Ba5SnTe6 (#12), In(Sn) by DD-RSH-CAM (remark: further charges may be stable) → transition level (−1/+1) above E_v 1.09 eV, transition level (−1/+1) below E_c 1.45 eV
lime (calcium oxide) by optB86b-vdW → C33 229 GPa, C44 76.4 GPa, C66 76.4 GPa [measured: C44 = 80.6 GPa (298 K, quoted from Dragoo and Spain)]
Mn3TeO6 (R-3) by r2SCAN+U → density 5.28 g cm⁻³, energy relative to competing phases 9 meV atom⁻¹ [measured: density = 5.31 g/cm³ (Mg3TeO6 type, X-ray density)]
MgHgCd2S4 (#121), La(Hg) by r2SCAN+rVV10 with HSE06 band edges → donor level (0/+1) above E_v 2.19 eV, donor level (0/+1) below E_c 0.03 eV
hexagonal LiO (P63/mmc), +0.75% uniaxial strain along [1-100] by HSE06 → average transverse strain -0.149 %
Rb3PbNi2F9 (P-3m1) by r2SCAN+U → E(VB) − E(VB−1) in the spin channel of the valence-band maximum 0.64 eV
Mg2Ti4O9 (#165) by r2SCAN+U shifted to the HSE06 gap → theoretical offset of the absorption onset above the band gap 0.03 eV, absorption threshold for vertical transitions at α = 10 μm⁻¹ 0.93 eV, ideal solar cell efficiency for a 0.5 μm thick absorber with direct absorption only 26.4 %
Ag4Ga3Al (C2/m) by r²SCAN → shear modulus of elasticity 15.5 GPa, E 44.0 GPa, Poisson's ratio (μ) 0.42, density 8.20 g cm⁻³, bulk modulus B 85.1 GPa, universal anisotropy factor A_U 6.5
C7H5Cl2NO (#9) by r2SCAN+rVV10 → enthalpy of formation -0.21 eV per atom
Cu2MgRh4S8 (R-3m) by HSE06 → electronic dielectric constant 11.2, refractive index (RI) 3.34, birefringence 0.046, R (below E_g) 0.291, α_el 45.7 Å³ per formula unit
CaHfZn2 (#123) by r²SCAN (remark: metallic, and in good metals electrons carry most of the heat) → Pugh ratio (K/G) 1.74, speed of sound (longitudinal) 4.18 km s⁻¹, transverse sound velocity 2.38 km s⁻¹, average elastic wave velocity v_m 2.65 km s⁻¹, Debye temp. 289 K, κ_min 0.67 W/m·K
VSbO5 (#15), random mixed crystal by r²SCAN → enthalpy of formation -1.91 eV per atom
Ir2Si contact on Si (110) by r2SCAN with HSE06 band edges (remark: this method failed its lab check) → electron Schottky barrier 0.68 eV, hole Schottky barrier 0.44 eV
LiNiIrF6 (#102), 193Ir Mössbauer resonance by r²SCAN → Ir isomer shift relative to Ir metal -3.11 mm/s
YCo3P2 (Pmmn) by r²SCAN (remark: metallic, and in good metals electrons carry most of the heat) → Pugh ratio (K/G) 1.73, speed of sound (longitudinal) 6.80 km s⁻¹, transverse sound velocity 3.89 km s⁻¹, average elastic wave velocity v_m 4.32 km s⁻¹, Debye temp. 547 K, κ_min 1.5 W/m·K
Ba3Si6O9N4 (#143), at T = 300 K by r²SCAN → median mean free path Λ of thermal energy carriers 42 nm, median velocity of the phonons responsible for heat conduction 2.7 km s⁻¹, median relaxation time of heat-carrying phonons 11 ps
MnCo3Sb12 (R-3) by r²SCAN → average atomic basin volume of manganese from Bader analysis 13.3 Å3, average atomic basin volume of cobalt from Bader analysis 13.8 Å3, average atomic basin volume of antimony from Bader analysis 27.2 Å3
CaTiS3 (calcium titanium sulfide) (#1) by r2SCAN shifted to the HSE06 gap → principal refractive index at 589 nm approximately along b* 2.80, principal refractive index at 589 nm (axis inclined 11° to c) 3.00, refractive index at 589 nm in a direction 6° from the a axis 4.43
I4/mmm CsAuCl3(100) on Pnma Sb2S3(100) by r2SCAN+rVV10 with HSE06 band edges → valence-band offset (CsAuCl3 minus Sb2S3) -0.36 eV, conduction-band offset (CsAuCl3 minus Sb2S3) -1.31 eV
double perovskite Ca2FeSbO6 by r2SCAN+U → T_N 19 K, T_ord (mean field) 49 K, Weiss constant θ -133 K, width of the magnon spectrum 9.6 meV, maximum magnon velocity 5.7 km s⁻¹ [measured: Néel temperature = 31 K]
NaSrMg2F7 (#74) by r²SCAN → energy above the convex hull 17 meV atom⁻¹, cohesive energy 4.91 eV per atom, density 3.44 g cm⁻³
Ba2MnAlN3 (#64) by r²SCAN → mean atomic volume 17.9 Å³ per atom
BaMg10Ag2 (Fmmm), (100) surface by r²SCAN → specific surface energy 0.75 J m-2
β-Ga2O3 (C2/m), Ge on Ga's site next to a vacancy of Ga by PBE0 → metastable acceptor level (−1/0) above E_v 2.02 eV, metastable double acceptor level (−2/−1) above E_v 1.94 eV